Simulation summary

Crystal, Symmetry, Method, Volume at 300 K [Å³/atom], Density at 300 K [g/cm³], Static bulk modulus [GPa], Bulk modulus at 0 K [GPa], Bulk modulus at 300 K [GPa], Heat capacity at constant pressure at 300 K [J/(mol K)], observed
La3NiInS7, P63, DFT (r2SCAN), 23.81, 4.74, 56, 55, 54, 281, "volume = 23.34 Å³/atom (173 K, diffraction)"
orthorhombic BaZn2B2O6, P2_12_12_1, DFT (r2SCAN), 12.78, 4.56, 74, 71, 69, 187, volume = 12.63 Å³/atom (diffraction)
L10 FeNi, P4/mmm, DFT (r2SCAN), 11.31, 8.41, 194, 189, 183, 47.8, "volume = 11.49 Å³/atom (diffraction); FeNi (tetrataenite, P4/mmm): density = 8.275 g/cm³ (calculated from cell)"
hexagonal FeTaB, P-62m, DFT (r2SCAN), 11.06, 12.39, 264, 258, 255, 61.5, -
Bi2Si3O9, P63/m, DFT (r2SCAN), 13.90, 5.51, 57, 55, 53, 238, -
rhombohedral MoSc6O12, R-3, DFT (r2SCAN), 11.42, 4.27, 179, 174, 172, 363, -
Li4TaNb3O12, R3, DFT (r2SCAN), 10.73, 5.25, 120, 114, 111, 386, -
orthorhombic PdGe, -, DFT (r2SCAN), 16.33, 9.10, 136, 133, 128, 49.2, volume = 15.75 Å³/atom (diffraction)
orthorhombic CaGe2O5, Pbam, DFT (r2SCAN), 10.97, 5.02, 162, 157, 155, 145.6, CaGe2O5 (P1): volume = 11.28 Å³/atom (diffraction); CaGe2O5 (phase not stated): density = 4.86 g/cm³
stannite ZnCu2SiTe4, I-42m, r2SCAN+rVV10, 26.43, 5.74, 60, 59, 57, 190.4, "density = 5.77 g/cm³ (stannite, 300 K, X-ray)"
ordered inverse spinel In2MgO4, P4_122, DFT (r2SCAN), 12.63, 5.97, 155, 151, 150, 137.9, -
GaSb, -, r2SCAN+rVV10, 28.62, 5.55, 56, 55, 54, 47.6, "density = 5.6137 g/cm³ (single crystal, 298 K), bulk modulus = 56.3 GPa (zincblende), heat capacity = 48.5 J/(mol K) (298.15 K)"